Simulation summary

Crystal & Symmetry & System & Functional & Remark & Result & lab value \\
\hline
CsMoCl4 & Cmcm & - & r²SCAN+rVV10 & - & theoretical density 3.26 g cm⁻³; cohesive energy of the solid 3.57 eV per atom & - \\
NaGaS2 & I4/mcm & - & DFT-r2SCAN & - & volume 21.9 Å³ per atom & - \\
Cs2AgCuBr6 & I4/mmm & - & r²SCAN+rVV10 & - & heat of formation -1.11 eV per atom & - \\
SmRhTe & F-43m & - & DFT-PBE & - & theoretical density 8.75 g cm⁻³; energy relative to competing phases -57 meV per atom & - \\
TiNbN2 & P-3m1 & - & DFT-PBEsol & - & B_0 316 GPa & - \\
BiRuSe & P21/c & - & r²SCAN+rVV10 & - & net magnetic moment μ 0.00 μB/atom & - \\
MoSiC2 & P-4m2 & - & DFT-PBEsol & - & lowest zone-centre optic mode frequency (negative when imaginary) 191.2 cm^-1 & - \\
CsCl-type CaHg & Pm-3m & - & DFT (LDA) & - & density of electronic states g(E) within roughly 0.2 eV on either side of the Fermi level 0.569 states/eV per atom; mean Fermi velocity ⟨v_F⟩ 7.564 10⁵ m/s; Voigt–Reuss–Hill shear modulus 25.66 GPa; VRH Young's modulus 65.69 GPa; C11 71.49 GPa; C12 38.83 GPa & - \\
rock-salt MgSe & Fm-3m & +3% axial strain in the [110] direction & PET-MAD-S 1.6 (machine-learned potential) & - & strain energy 6.032 meV per atom; σ (uniaxial, tension positive) 3.086 GPa & - \\
RbCrF4 & P4/mmm & - & DFT-r2SCAN & - & volume 15.6 Å³ per atom & - \\
NbTa2C3 & I4/mmm & - & PET-OMat-S (machine-learned potential) & without LO-TO splitting & highest-frequency Γ mode without LO–TO splitting 601 cm^-1 & - \\
V & Im-3m & biaxial ε_∥ = -0.75%, (110) plane & DFT-PBEsol & - & theoretical density 6.566 g cm⁻³; ⟨d_NN⟩ 2.543 Å; shortest V–neighbor distance in the first coordination shell 2.543 Å; maximum first-shell bond length around vanadium 2.573 Å; (110) out-of-plane strain 1.049 % & unstrained V (Im-3m): density = 6100 kg/m³ (at STP) \\
Al(SCN)Cl2 & Pm & - & r²SCAN+rVV10 & - & heat of formation -0.83 eV per atom & - \\
NaSnP & R3m & - & DFT-r2SCAN & - & volume 26.2 Å³ per atom & - \\
ZnSiO3 & R-3c & - & DFT-PBE & doubtful: it includes the strain energy of another functional's geometry & heat of formation -1.87 eV per atom & ZnSiO3 (phase not stated): formation enthalpy = -294.6 kcal/mol (298 K) \\
FeNiP & I-4m2 & - & DFT-r2SCAN & - & highest magnetic moment on any atom 2.19 μ_B; magnetic polarization J 0.00 T; absolute spin polarisation at the Fermi level 0.0 %; magnetic energy difference ΔE = E_other − E_FM (lowest-energy other order) -91 meV per magnetic atom & - \\
zircon-type LuPO4 & - & - & DFT-PBEsol & - & C33 381.8 GPa; C44 81.56 GPa; Poisson's ratio from the Hill-averaged bulk and shear moduli 0.301; longitudinal wave velocity of the polycrystalline aggregate 6.231 km/s; isotropic aggregate V_S 3.325 km/s; Debye characteristic temperature from elastic data 490.6 K & C33 = 382 GPa (Brillouin scattering), C44 = 84.6 GPa (Brillouin scattering), Poisson's ratio = 0.31 (Hill average of elastic constants measured by Brillouin scattering), longitudinal speed of sound = 6.4 km/s (as a Hill average, from the elastic constants), transverse speed of sound = 3.35 km/s (as a Hill average, from the elastic constants), Debye temperature = 495.1 K (single crystal, from elastic constants) \\
Li & Im-3m & biaxial ε_∥ = -2.25%, (111) plane & DFT-PBEsol & - & lattice parameter along the a axis 3.398 Å; theoretical density 0.588 g cm⁻³; ⟨d_NN⟩ 2.919 Å; shortest Li–neighbor distance in the first coordination shell 2.919 Å; maximum first-shell bond length around lithium 3.014 Å; (111) out-of-plane strain 1.330 % & unstrained Li (bcc, Im-3m): a = 3.5 Å (298 K), density = 0.53 g/cm³ (298 K) \\
tetragonal TiH2 & - & - & DFT (LDA) & - & C33 157.4 GPa; C44 17.55 GPa; Poisson's ratio from the Hill-averaged bulk and shear moduli 0.444; longitudinal wave velocity of the polycrystalline aggregate 6.708 km/s; isotropic aggregate V_S 2.122 km/s; Debye characteristic temperature from elastic data 379.4 K & - \\
Na2Zr3H4O5 & R3m & - & r²SCAN+rVV10 & - & volume 12.0 Å³ per atom & - \\
GaAl2AsN4 & I-42m & - & DFT-PBEsol & - & theoretical density 4.451 g cm⁻³; ⟨d_NN⟩ 1.947 Å; lattice parameter along the a axis 4.566 Å; lattice constant c 9.114 Å; As-site bond length averaged over the 4 nearest neighbours 2.148 Å & - \\
Cs4PtCrSe4 & P21 & - & DFT-PBE & - & theoretical energy gap 1.11 eV & - \\
CaGa2Al2 & C2/m & - & DFT-PBEsol & doubtful & density of electronic states g(E) within roughly 0.2 eV on either side of the Fermi level 0.242 states/eV per atom & - \\
LiCuAl2 & P-3m1 & - & DFT-r2SCAN & - & volume 14.4 Å³ per atom & - \\